Computed values

crystal, symmetry, method, cell volume per atom [Å^3/atom], measured
GaLaRb2O4, "I-4, No. 82", r2SCAN meta-GGA, 19.9, -
Ag2HgGeTe2Se2, C2, r2SCAN+rVV10, 28.8, -
Cs2KZrOBr5, I4mm, DFT (PBEsol), 34.3, -
Pb4SnSe3Te2, R3m, DFT (PBEsol), 29.9, -
Cu3NiMg4, "P4/mmm, No. 123", r2SCAN meta-GGA, 14.8, -
PdSr3Ba2, "Immm, No. 71", MACE-MPA-0 (machine-learned potential), 50.1, -
Au2CaGe2, "I4/mmm, No. 139", OFR2, 20.1, volume = 20.08 Å³/atom (diffraction)
defect chalcopyrite Ga2ZnSe4, "I-4, No. 82", PBE+D3, 23.7, -